* Rb<sub>3</sub>S<sub>8</sub>Tb<sub>3</sub>Zr (R-3m, No. 166): r²SCAN+rVV10 V/N 28.1 Å³/atom
* Co3Pt (Pm-3m): DFT (r2SCAN) heat of formation -0.08 eV atom⁻¹
* RhVO<sub>4</sub> (rhodium orthovanadate) (P4<sub>3</sub>, No. 78), gap: G0W0, wavelength: 365, period: 100, width: 30, height: 150: Meep, on r²SCAN+U with the gap of G₀W₀@r²SCAN wire-grid extinction ratio (ER) at λ = 365 nm 14.6 dB, wire grid polarizer transmission (365 nm) 70 %
* ZrGeO<sub>4</sub> (zirconium orthogermanate) (I4<sub>1</sub>/a, No. 88), +0.8% (100) biaxial strain: DFT (PBEsol) V/N 10.5 Å³/atom [measured: unstrained ZrGeO4 (I41/a): volume = 10.41 Å³/atom (diffraction)]
* crystalline Tc<sub>3</sub>Zr in contact with a-ZrO<sub>2</sub>, interfacial oxygen 7 nm⁻²: r²SCAN with HSE06 band edges (remark: a learned potential made the glass; doubtful) p-type SBH 3.778 eV
* Ga<sub>3</sub>NiPd<sub>4</sub>Sr<sub>2</sub> (P-4m2, No. 115): DFT (r2SCAN) partial DOS of Sr 4d states at E<sub>F</sub> per eV and Sr atom 0.46, partial DOS of Ni 3d states at E<sub>F</sub> per eV and Ni atom 1.20, partial DOS of Pd 4d states at E<sub>F</sub> per eV and Pd atom 0.30, partial DOS of Ga 4s states at E<sub>F</sub> per eV and Ga atom 0.055, partial DOS of Ga 4p states at E<sub>F</sub> per eV and Ga atom 0.62
* Al<sub>2</sub>AuBa (Cmcm, No. 63): DFT (r2SCAN) (remark: metallic, and in good metals electrons carry most of the heat) electronic contribution to the thermal conductivity at 300 K (Wiedemann–Franz law) 28 W/mK, Pugh's ratio B/G 1.76, longitudinal sound velocity v<sub>L</sub> 3.86 km/s, transverse sound velocity 2.19 km/s, v<sub>m</sub> 2.44 km/s, Debye temp. 247 K, amorphous limit of the lattice thermal conductivity 0.53 W/mK
* Al<sub>5</sub>Zn (P4/mmm, No. 123): DFT (r2SCAN) real relative permittivity (n² − k²) at 633 nm -46, ε″(633 nm) 47